First-principles data

1. ordered Mg0.5Cd0.5S in P3m1: PBEsol+D3(BJ) volume per atom 23 Å³ per atom
2. Na4AuPb in Fmmm: r2SCAN formation energy per atom -0.3 eV/atom
3. FeNi2 in I4/mmm: PBEsol total magnetic moment per atom 1.2 μB/atom; vs experiment: FeNi2 (alloy, Fm-3m): saturation moment per atom = 1.444 μB (2 K, SQUID)
4. Sc2In in P63/mmc: r2SCAN (remark: without LO-TO splitting) highest Γ-point phonon frequency 233 cm^-1
5. TaWMoP3 in P3m1: SevenNet-0 (machine-learned potential) (remark: without LO-TO splitting) highest Γ-point phonon frequency 384 cm^-1
6. NaCl-type barium telluride, -1.5% [110] uniaxial strain: PBEsol hole effective mass (harmonic mean over directions) 0.361 m0, Voigt–Reuss–Hill shear modulus 18.01 GPa, Hill Young's modulus EH 45.71 GPa, E_strained − E_unstrained 1.100 meV/atom, longitudinal stress in uniaxial tension (+) or compression (−) -0.530 GPa
7. RuTi in Pm-3m, fixed RuAl cell: r2SCAN K0 322 GPa
8. La2RhIn8 in P4/mmm: r2SCAN total magnetic moment per atom 0.0 μB/atom
9. Ga2Cu in P-3m1: PBEsol frequency of the lowest Γ-point optical mode (negative values denote imaginary frequencies) 76.52 cm^-1
10. Ca3Pt in P6_322: r2SCAN volume per atom 35 Å³ per atom
11. zirconium tetrachloride (ZrCl4) in Fdd2: r2SCAN+D4 total magnetic moment per atom 0.0 μB/atom
12. tungsten (W): r2SCAN total magnetic moment per atom 0.0 μB/atom
13. LaNi2Bi2 in P4/nmm: r2SCAN volume per atom 22 Å³ per atom
14. FeSbO4 in P21/c: r2SCAN+rVV10 spin polarisation of the current along its most favourable direction 0.0 %, maximum altermagnetic spin splitting 0.00 eV, average altermagnetic spin splitting 0.000 eV, energy of the lowest non-altermagnetic order relative to the lowest altermagnetic order -3.4 meV per magnetic atom
15. HfPdSi in F-43m: PET-OMAD-S (machine-learned potential) frequency of the lowest Γ-point optical mode (negative values denote imaginary frequencies) 196.9 cm^-1, mean κ_lat (T = 300 K) 35.53 W/m-K, orientation-averaged phonon thermal conductivity at 300 K for isotopically pure material 36.94 W/m-K
16. rock-salt niobium carbide in Fm-3m: PBEsol average DOS within approximately ±0.2 eV of the Fermi level 0.359 states/eV per atom, average vF 8.233 10⁵ m/s, polarization-averaged intraband plasma energy 7.581 eV, ⟨ρλ⟩ (orientational average) 7.062 10⁻¹⁶ Ω m²
17. BeSO4 in I-4: PBEsol single-crystal elastic constant C33 92.26 GPa, single-crystal elastic constant C44 34.00 GPa, Hill-averaged Poisson ratio 0.111, polycrystalline longitudinal sound velocity 5.572 km/s, transverse sound velocity vt of the polycrystalline aggregate 3.687 km/s, Debye temperature ΘD from the average sound velocity 526.7 K
18. Li2MnV3O8 in R3: r2SCAN+U ρ 4.01 g/cm³, energy above the lowest-energy combination of other phases 42 meV/atom
19. Be3Cl2F4 in C2/c: HSE06 calculated lowest direct bandgap 8.03 eV
20. Cu2MoRu in P4/mmm: LDA average DOS within approximately ±0.2 eV of the Fermi level 0.692 states/eV per atom, average vF 3.686 10⁵ m/s
21. layered perovskite samarium dititanate: r2SCAN lowest eigenvalue of the piezoelectric strain tensor d_3jk (field along polar axis 3) -2.6 pC/N, highest piezoelectric coupling k² for thickness-shear vibration 1.5 %, largest transverse piezoelectric stress coefficient e31,f of a film clamped in plane 0.56 C/m², maximum energy harvesting figure of merit e31,f²/ε 1.1 GPa
22. rock-salt CsF in Fm-3m: GLLB-SC hole effective mass (harmonic mean over directions) 1.932 m0
23. cubic potassium calcium fluoride: PBEsol calculated E_gap 6.2 eV; vs experiment: KCaF3 (Pnma): band gap = 10.86 eV
24. Co2(AsO4)F in I4_1/amd: r2SCAN+U+rVV10 ρ 4.70 g/cm³